B20 NiSi, -3% biaxial strain parallel to (001)
functional: LDA
remark: without LO-TO splitting
top zone-centre optical mode: 413 cm-1
expt.: NiSi (Pnma): highest zone-centre phonon 398 cm⁻¹ (film, Raman scattering at room temperature)

CsNa2MnO4 (I-42m)
functional: r²SCAN+U
Vzz(O): 7.72 ×10²¹ V/m²
ηQ(O): 0.15
abs(CQ) for O: 4.78 MHz
highest O NQR frequency: 1.43 MHz

Zr3TiN (Pm-3m)
functional: r²SCAN
intraband plasma frequency: 3.02 eV
root mean square (RMS) electron velocity on the Fermi surface: 3.37 ×10⁵ m/s
ρ·λ: 18.6 ×10⁻¹⁶ Ω m²

tetragonal Sc3Cu2 (#127)
functional: r²SCAN
⟨q_Bader⟩(Sc): 1.26 e
⟨q_Bader⟩(Cu): -1.89 e